monoclinic HfPtS2Se2 [C2/m]; rVV10; formation energy: -0.9 eV/atom
hexagonal RuRh [P-6m2]; hybrid DFT (HSE06) (remark: doubtful: it includes the strain energy of another functional's geometry); formation energy: 0.1 eV/atom
CaSn(AsO4)2 [C2/m]; DFT (r2SCAN); formation energy: -1.9 eV/atom
tetragonal Cs10PdP4S16 [P42/mmc]; r²SCAN+rVV10; formation energy: -1.2 eV/atom
orthorhombic Zr6Ru5Pt [Immm]; DFT (r2SCAN); formation energy: -0.7 eV/atom
tetragonal Ba4CuAgIn2O8 [I4/mmm]; BLYP (remark: doubtful: it includes the strain energy of another functional's geometry); formation energy: -1.7 eV/atom
rhombohedral Th3ZrC4 [R-3m]; hybrid DFT (HSE06); formation energy: -0.4 eV/atom
hexagonal Ba2NiCuP2 [P-6m2]; DFT (r2SCAN); formation energy: -0.9 eV/atom
cubic Mo3Pd25In4 [Fm-3m]; DFT (r2SCAN); formation energy: -0.3 eV/atom
RaPb3F8 [I4/mmm]; DFT (r2SCAN); formation energy: -2.9 eV/atom
cubic NbFe4Ru [F-43m]; DFT (r2SCAN); formation energy: 0.0 eV/atom
monoclinic Cs5RbCl2Br4 [C2/m]; hybrid DFT (HSE06); formation energy: -2.0 eV/atom
Bi4GeTe7 [P-3m1]; BEEF-vdW; formation energy: -0.2 eV/atom; vs expt.: formation enthalpy -231.7 kJ/mol (powder, 298 K, EMF of concentration cells)
tetragonal KAg2PS4 [I-42m]; PBE+D3; formation energy: -0.5 eV/atom
Zr5BN4 [I4/m]; DFT-PBEsol; formation energy: -1.7 eV/atom
CaNi2Pd2Ga6 [Amm2]; PET-OMat-S (machine-learned potential); formation energy: -0.5 eV/atom
La6GaAl [I4/mmm]; DFT (r2SCAN); formation energy: -0.3 eV/atom
monoclinic Mg2FeNb2O8 [C2/c]; r²SCAN+U; formation energy: -2.8 eV/atom
orthorhombic Ti2Si3 [Pmmn]; DFT (r2SCAN); formation energy: -0.6 eV/atom
PdSe1.5S0.5 [Pbca], random solid solution; r²SCAN+rVV10; formation energy: -0.3 eV/atom
hexagonal Th7Rh3 [P63mc]; rev-vdW-DF2; formation energy: -0.6 eV/atom; vs expt.: formation enthalpy -757.3 kJ/mol (hexagonal, 298 K)
NbCu3 [P4/nmm]; DFT (r2SCAN); formation energy: 0.0 eV/atom
orthorhombic ZnTeO3 (zinc tellurite) [Pbca]; r²SCAN+rVV10; formation energy: -1.4 eV/atom; vs expt.: formation enthalpy -717.4 kJ/mol (crystalline)
AgZnIrF6 [P-31c]; DFT (r2SCAN); formation energy: -1.8 eV/atom